First-principles data

DFT (r2SCAN) run on hafnium silicate in I4₁/amd, La-on-Hf substitution neighboring a Si-on-Hf antisite (remark: the host may rearrange around La_Hf–Si_Hf(+1)) finished: Eb ((La_Hf-Si_Hf)⁺ from La_Hf⁰ + Si_Hf⁺, positive if bound) = 0.66 eV
r²SCAN+rVV10 run on TlSe-type In₀.₅Ga₀.₅Te in I4/mcm (remark: with spin-orbit coupling) finished: energy relative to competing phases = 82 meV atom⁻¹
r²SCAN with HSE06 band edges run on barium trimolybdate in P2₁/c, Ba interstitial (remark: further charges may be stable) finished: no. of unpaired electrons for defect charge +2 = 0.00, no. of unpaired electrons for defect charge +1 = 1
r²SCAN+rVV10 run on C₂₄H₂₀N₆O₂ in P1̄ finished: number of 2p electrons per carbon atom in filled states = 2.6, mean energy of the filled carbon 2p states measured from the valence band edge = -5.56 eV, number of 1s electrons per hydrogen atom in filled states = 0.6, mean energy of the filled hydrogen 1s states measured from the valence band edge = -6.55 eV, number of 2p electrons per oxygen atom in filled states = 4.7, mean energy of the filled oxygen 2p states measured from the valence band edge = -4.84 eV
optB88-vdW run on cotunnite-type CaH2 in Pnma finished: volume = 12 Å³ per atom; vs measured: volume 12.23 Å³/atom (293 K, diffraction)
DFT (r2SCAN) run on DyPS₄ in I4₁/acd finished: C11 = 67.7 GPa, C12 = 32.6 GPa, C13 = 28.3 GPa, C33 = 102 GPa, C44 = 27.8 GPa, C66 = 26.1 GPa
DFT (r2SCAN) run on Li₂Sc₂ThZr₄N₈ in P3̄m1 finished: density = 6.66 g cm⁻³, cohesive energy Ec = 6.35 eV per atom, D(EF) = 0.164 per eV per atom
HSE06 + SOC run on Zn₂GeTe₄ in I4̄2m, conduction-band electrons finished: maximum S²σ/τ at 300 K = 4.7 ×10¹⁰ W/(m K² s), maximum S²σ/τ at 600 K = 16 ×10¹⁰ W/(m K² s), maximum S²σ/τ at 900 K = 29 ×10¹⁰ W/(m K² s)
r²SCAN+U shifted to the HSE06 gap run on TlPbCeCl₆ in P3̄1c finished: long-wavelength refractive index = 1.70, optical permittivity ε_opt = 2.89, real part of the complex refractive index at 589 nm = 1.72, Δn(λ → ∞) = 0.038, Δn(589 nm) = 0.040, Abbe's number = 45
r²SCAN+rVV10 run on Fm-3m BaSe(100) on R-3m RbLuS2(0001) finished: work of separation = 0.175 J m⁻², shortest interatomic distance across the interface = 3.52 angstrom, interface dipole barrier = 0.498 eV
DFT (r2SCAN) run on SrPdRhGe2 in I-4m2, on the lattice of CaPdRhGe2 finished: calculated energy band gap = 0.0 eV
r²SCAN+rVV10 with HSE06 band edges run on CuAlS₂(110) covered by PbSe(110) finished: ΔEv (PbSe relative to CuAlS₂) = 0.520 eV, ΔEc (PbSe relative to CuAlS₂) = -2.30 eV
SG4 run on RbLi₂ScAs₂ in P3̄m1 (remark: without LO-TO splitting) finished: highest Γ-point phonon frequency = 463 1/cm
DFT (r2SCAN) run on BaCaGa in C2/m finished: imaginary part of the interband dielectric function at 0.5 eV = 49, imaginary part of the interband dielectric function at 0.75 eV = 31, imaginary part of the interband dielectric function at 1 eV = 27, imaginary part of the interband dielectric function at 1.25 eV = 21, imaginary part of the interband dielectric function at 1.5 eV = 16, imaginary part of the interband dielectric function at 2 eV = 10
DFT (r2SCAN) run on Sr₂Zn₂Sn₃ in Cmcm finished: number of 3d electrons per zinc atom in filled states = 10, DOS-weighted average of E − EF over occupied Zn 3d states = -7.82 eV, number of 5s electrons per tin atom in filled states = 1.6, DOS-weighted average of E − EF over occupied Sn 5s states = -7.61 eV, number of 5p electrons per tin atom in filled states = 3.6, DOS-weighted average of E − EF over occupied Sn 5p states = -2.52 eV
DFT (r2SCAN) run on Sc₄ZnSnN₂ in P6̄m2 finished: electronic density of states at the Fermi level N(EF) = 0.58 per eV per atom